DFT results

Compound & Space group & System & experimental value & Theory & Remark & Result \\
\hline
molybdenum disulphide & - & two-dimensional structure, +1% uniaxial strain along a shortest lattice vector & - & PET-OMAD-S (machine-learned potential) & - & lowest optical phonon at the zone centre (negative if imaginary) 260.7 cm⁻¹ \\
InAl2PAs2 & I-4m2 & - & - & DFT (PBEsol) & - & lowest optical phonon at the zone centre (negative if imaginary) 62.17 cm⁻¹ \\
nitratine (sodium nitrate) & R-3c, no. 167 & - & - & DFT (PBEsol) & - & lowest optical phonon at the zone centre (negative if imaginary) 67.99 cm⁻¹ \\
PbSnS2 & R-3m, no. 166 & - & - & DFT (PBE) & - & lowest optical phonon at the zone centre (negative if imaginary) -38.56 cm⁻¹ \\
Ni3Si & Pm-3m & +1.6% uniaxial strain along [111], other dimensions held & - & PET-MAD-S 1.6 (machine-learned potential) & - & lowest optical phonon at the zone centre (negative if imaginary) 196.4 cm⁻¹ \\
Mg10AlBi & C2, no. 5 & - & - & SevenNet-0 (machine-learned potential) & - & lowest optical phonon at the zone centre (negative if imaginary) 45.85 cm⁻¹ \\
α-GeTe & R3m & +3% biaxial strain in the (11-20) plane & - & CHGNet 0.3.0 (machine-learned potential) & doubtful & lowest optical phonon at the zone centre (negative if imaginary) 53.41 cm⁻¹ \\
WGeC2 & P-4m2, no. 115 & - & - & DFT (PBEsol) & - & lowest optical phonon at the zone centre (negative if imaginary) 134.6 cm⁻¹ \\
Ti2TaWN2 & P4mm, no. 99 & - & - & DFT (PBEsol) & - & lowest optical phonon at the zone centre (negative if imaginary) 77.96 cm⁻¹ \\
GaBAsSb & R3m & +0.8% biaxial strain in the (0001) plane & - & DFT (PBEsol) & - & lowest optical phonon at the zone centre (negative if imaginary) 70.10 cm⁻¹ \\
CsBaI3 & Pm-3m, no. 221 & - & - & PET-OMat-S (machine-learned potential) & - & lowest optical phonon at the zone centre (negative if imaginary) -27.21 cm⁻¹ \\
Ga2AlPSb2 & I-4m2 & - & - & PET-OMat-S (machine-learned potential) & - & lowest optical phonon at the zone centre (negative if imaginary) 58.21 cm⁻¹; mean lattice thermal conductivity at 300 K 16.90 W/(m K); lattice thermal conductivity across the c axis at 300 K 18.88 W/(m K); mean lattice thermal conductivity at 300 K with a single isotope of each element 17.24 W/(m K) \\
TiRu3Nb2 & P-3m1, no. 164 & - & - & MACE-MPA-0 (machine-learned potential) & - & lowest optical phonon at the zone centre (negative if imaginary) 79.71 cm⁻¹ \\
B2 MgAu & Pm-3m, no. 221 & -0.8% uniaxial strain along [001] & - & DFT (PBEsol) & - & lowest optical phonon at the zone centre (negative if imaginary) 203.4 cm⁻¹; resistivity from phonons at 300 K (in the basal plane) 5.721 μΩ cm; resistivity from phonons at 300 K (along c) 5.736 μΩ cm; electron-phonon coupling constant λ 0.372; electrons' mean free path at 300 K 16.41 nm \\
fluorite-type platinum dialuminide & - & - & - & DFT (PBEsol) & - & lowest optical phonon at the zone centre (negative if imaginary) 238.0 cm⁻¹; electrons' mean free path at 300 K 13.45 nm \\
theta-tantalum nitride & - & +0.75% uniaxial strain along [1-100] & - & PET-OMat-S (machine-learned potential) & - & lowest optical phonon at the zone centre (negative if imaginary) 495.7 cm⁻¹ \\
cubic strontium fluoride & - & -0.8% biaxial strain in the (001) plane & unstrained SrF2 (Fm-3m): thermal conductivity 10.5 W/(m K) (260 K), thermal conductivity 0.1 W/(cm K), or 10 W/(m K) & DFT (PBEsol) & - & lowest optical phonon at the zone centre (negative if imaginary) 222.0 cm⁻¹; mean lattice thermal conductivity at 300 K 9.760 W/(m K); lattice thermal conductivity across the c axis at 300 K 9.849 W/(m K); lattice thermal conductivity along the c axis at 300 K 9.583 W/(m K); mean lattice thermal conductivity at 300 K with a single isotope of each element 9.776 W/(m K) \\
BiRuO3 & R3c, no. 161 & - & - & PET-OMat-S (machine-learned potential) & - & lowest optical phonon at the zone centre (negative if imaginary) 80.76 cm⁻¹ \\
GaAl2PSb2 & Cm, no. 8 & - & - & PET-MAD-S 1.6 (machine-learned potential) & - & lowest optical phonon at the zone centre (negative if imaginary) 66.20 cm⁻¹; mean lattice thermal conductivity at 300 K 23.62 W/(m K); mean lattice thermal conductivity at 300 K with a single isotope of each element 24.14 W/(m K) \\
ordered AgIn0.5Ga0.5 & P4/mmm, no. 123 & - & - & SevenNet-0 (machine-learned potential) & doubtful: it relaxed to a cell whose proportions differ from the given one's by over 8% & lowest optical phonon at the zone centre (negative if imaginary) 32.65 cm⁻¹ \\
FeCo2Pd2 & I4/mmm & - & - & MACE-MPA-0 (machine-learned potential) & - & lowest optical phonon at the zone centre (negative if imaginary) 89.94 cm⁻¹ \\
rock-salt barium sulfide & - & +1.6% biaxial strain in the (001) plane & - & DFT (PBEsol) & - & lowest optical phonon at the zone centre (negative if imaginary) 127.1 cm⁻¹; mean lattice thermal conductivity at 300 K 5.207 W/(m K); lattice thermal conductivity across the c axis at 300 K 4.775 W/(m K); lattice thermal conductivity along the c axis at 300 K 6.073 W/(m K); mean lattice thermal conductivity at 300 K with a single isotope of each element 5.229 W/(m K) \\
TlSe-type thallium indium diselenide & - & - & - & DFT (PBEsol) & - & lowest optical phonon at the zone centre (negative if imaginary) 18.64 cm⁻¹ \\
SrMg2N2 & P-3m1, no. 164 & -0.8% uniaxial strain along [11-20] & - & DFT (PBEsol) & - & lowest optical phonon at the zone centre (negative if imaginary) 134.5 cm⁻¹; mean lattice thermal conductivity at 300 K 9.828 W/(m K); lattice thermal conductivity across the c axis at 300 K 11.19 W/(m K); lattice thermal conductivity along the c axis at 300 K 7.109 W/(m K); mean lattice thermal conductivity at 300 K with a single isotope of each element 9.979 W/(m K) \\
rhombohedral LAO & R-3c, no. 167 & at 8 GPa & LaAlO3 (R-3c) at ambient pressure: thermal conductivity 9 W/(m K) (295 K), thermal conductivity 0.32 W/(cm K) (single crystal, substrate at superconducting YBCO bolometer operating temperature) & DFT (PBEsol) & - & lowest optical phonon at the zone centre (negative if imaginary) 27.32 cm⁻¹; mean lattice thermal conductivity at 300 K 9.918 W/(m K); lattice thermal conductivity across the c axis at 300 K 9.234 W/(m K); lattice thermal conductivity along the c axis at 300 K 11.29 W/(m K); mean lattice thermal conductivity at 300 K with a single isotope of each element 9.930 W/(m K) \\
omega-titanium & - & - & - & DFT (PBE) & - & lowest optical phonon at the zone centre (negative if imaginary) 136.8 cm⁻¹ \\
wurtzite zinc selenide & P63mc, no. 186 & - & ZnSe (F-43m): thermal conductivity 18 W/(m K) (polycrystal, CVD), thermal conductivity 19 W/(m K) (300 K); ZnSe (cubic, F-43m): thermal conductivity 18 W/(m K) (single crystal) & DFT (PBEsol) & - & lowest optical phonon at the zone centre (negative if imaginary) 53.29 cm⁻¹; mean lattice thermal conductivity at 300 K 16.23 W/(m K); lattice thermal conductivity across the c axis at 300 K 15.91 W/(m K); lattice thermal conductivity along the c axis at 300 K 16.86 W/(m K); mean lattice thermal conductivity at 300 K with a single isotope of each element 16.95 W/(m K) \\
MgRuO3 & R-3, no. 148 & - & - & MACE-MPA-0 (machine-learned potential) & doubtful: it relaxed to a cell whose proportions differ from the given one's by over 8% & lowest optical phonon at the zone centre (negative if imaginary) 120.5 cm⁻¹ \\
lanthanum sesquisulfide & P-3m1, no. 164 & - & La2S3 (phase not stated): thermal conductivity 2.3 W/(m K) (293 K); La2S3 (γ, Th3P4-defect structure, I-43d): thermal conductivity 2.3 W/(m K) & DFT (PBEsol) & - & lowest optical phonon at the zone centre (negative if imaginary) 79.85 cm⁻¹; mean lattice thermal conductivity at 300 K 2.714 W/(m K); lattice thermal conductivity across the c axis at 300 K 2.375 W/(m K); lattice thermal conductivity along the c axis at 300 K 3.393 W/(m K); mean lattice thermal conductivity at 300 K with a single isotope of each element 2.718 W/(m K) \\
ordered Hg0.5Cd0.5S & P3m1, no. 156 & - & - & DFT (PBEsol) & - & lowest optical phonon at the zone centre (negative if imaginary) 30.77 cm⁻¹; mean lattice thermal conductivity at 300 K 2.022 W/(m K); lattice thermal conductivity across the c axis at 300 K 2.229 W/(m K); lattice thermal conductivity along the c axis at 300 K 1.608 W/(m K); mean lattice thermal conductivity at 300 K with a single isotope of each element 2.047 W/(m K) \\
lithium cyanamide & I4/mmm, no. 139 & - & - & WC & - & lowest optical phonon at the zone centre (negative if imaginary) 286.4 cm⁻¹ \\
hcp Ag & P63/mmc & at 4.5 GPa & - & DFT-LDA & - & lowest optical phonon at the zone centre (negative if imaginary) 69.49 cm⁻¹ \\